Measured properties

compound, source, volume of the unit cell
"C10H5F5Fe (P21/m, Z = 2, 100 K, diffraction)", experimental, "454 Å³, or 10.81 Å³ per atom"
"Co3O4 (Fd-3m, 56 atoms per cell, powder X-ray diffraction)", experimental, "527.5 Å³, or 9.42 Å³ per atom"
"YCo5 (P6/mmm, Z = 1)", experimental, "83.61 Å³, or 13.93 Å³ per atom"
"GdNiSb (F-43m, Z = 4, powder)", experimental, "252.9 Å³, or 21.08 Å³ per atom"
"LaTe (Fm-3m, Z = 4)", experimental, "266.5 Å³, or 33.31 Å³ per atom"
"Tl2CdSiSe4 (I-42m, Z = 2, polycrystal, powder X-ray diffraction)", experimental, "427.5 Å³, or 26.72 Å³ per atom"
"C10H11NOS (P-1, 48 atoms per cell, 298 K, diffraction)", experimental, "460.1 Å³, or 9.58 Å³ per atom"
"La3Ni2O6 (I4/mmm, 22 atoms per cell, 298 K, diffraction)", experimental, "304.2 Å³, or 13.83 Å³ per atom"
"H2C2N (Pna21, Z = 8, 222 K, diffraction)", experimental, "417.5 Å³, or 10.44 Å³ per atom"
"ZrMn2 (C14, P63/mmc, Z = 4)", experimental, "180.7 Å³, or 15.05 Å³ per atom"
"S (C2/c, 8 atoms per cell, 163 K, diffraction)", experimental, "202.5 Å³, or 25.31 Å³ per atom"
"Ti4CdCu3O12 (Im-3, Z = 2, diffraction)", experimental, "403.6 Å³, or 10.09 Å³ per atom"
"Ti3AlC (Pm-3m, 5 atoms per cell, powder)", experimental, "71.78 Å³, or 14.36 Å³ per atom"
"LuAgSn (P63mc, Z = 2, Guinier X-ray powder diffraction)", experimental, "134.6 Å³, or 22.43 Å³ per atom"
"PrBa2SbO6 (Fm-3m, 40 atoms per cell)", experimental, "629.9 Å³, or 15.75 Å³ per atom"
"Be3Fe4Si3TeO12 (P-43n, Z = 2, diffraction)", experimental, "586.1 Å³, or 12.74 Å³ per atom"
"NH16Sn3C6P2O10 (P-1, Z = 2, 110 K, diffraction)", experimental, "797 Å³, or 10.49 Å³ per atom"
"Y (P63/mmc, 2 atoms per cell)", experimental, "66.02 Å³, or 33.01 Å³ per atom"
"Rh2P (anti-fluorite, Fm-3m, Z = 4, 298 K)", experimental, "166.6 Å³, or 13.88 Å³ per atom"
"ZrO2 (cubic fluorite, Fm-3m, Z = 4)", experimental, "134.2 Å³, or 11.18 Å³ per atom"
"H13C6N2Cl (Cmc21, Z = 4, 295 K, diffraction)", experimental, "759.3 Å³, or 8.63 Å³ per atom"
"YbAsO4 (I41/amd, Z = 4, diffraction)", experimental, "303.2 Å³, or 12.63 Å³ per atom"
"Ti3Bi4O12 (Fmmm, 76 atoms per cell, diffraction)", experimental, "985.8 Å³, or 12.97 Å³ per atom"
"K5NaS4Cl2O12 (P4/mnc, Z = 2, diffraction)", experimental, "845.2 Å³, or 17.61 Å³ per atom"